Calculated properties

crystal	space group	system	theory	remark	top zone-centre optical mode [1/cm]	observed
RbTlTe	R3m	-	PET-OMAD-S (machine-learned potential)	without LO-TO splitting	102	-
gadolinium scandate (GdScO3)	Pnma	-	r2SCAN	without LO-TO splitting	663	highest zone-centre phonon 669 cm⁻¹ (single crystal, polarized Raman scattering at room temperature)
calcium metaniobate (CaNb2O6)	C2/m	-	HSEsol	without LO-TO splitting	894	CaNb2O6 (Pbcn): highest zone-centre phonon 904 cm⁻¹ (powder, FT-Raman at room temperature)
černýite (copper cadmium tin sulfide)	-	+2.4% uniaxial strain along [001], other dimensions held	r2SCAN	without LO-TO splitting	334	-
Ag2SiS3	Cc	-	r2SCAN	without LO-TO splitting	576	-
NiCu7	I4/mmm	-	SG4	without LO-TO splitting	270	-
aluminum sulfide (Al2S3)	Imm2	-	PET-OMAD-S (machine-learned potential)	without LO-TO splitting	493	-
NaCaBe2B2O6F	Cc	-	r2SCAN	without LO-TO splitting	1301	-
Cu5Rh	R32	-	PBEsol	without LO-TO splitting	266	-
PdCsBr3	C2/m	-	HSE06	without LO-TO splitting	266	-
CoHfGe2	P4/nmm	+4.5% biaxial strain in the (110) plane	PET-OMat-S (machine-learned potential)	without LO-TO splitting	285	-
Mg2Pd	I4/mmm	-	PET-OMat-S (machine-learned potential)	without LO-TO splitting	300	-
TaWCr2	Fm-3m	-	PET-OMAD-S (machine-learned potential)	without LO-TO splitting	288	-
TiPN3	C2/c	-	r2SCAN	has imaginary modes; without LO-TO splitting	1022	-
Ag2HgGeSe3Te	Cm	-	PBEsol	without LO-TO splitting	255	-
quaternary Heusler CrFeCoGa	F-43m	-	PET-OMat-S (machine-learned potential)	without LO-TO splitting	255	-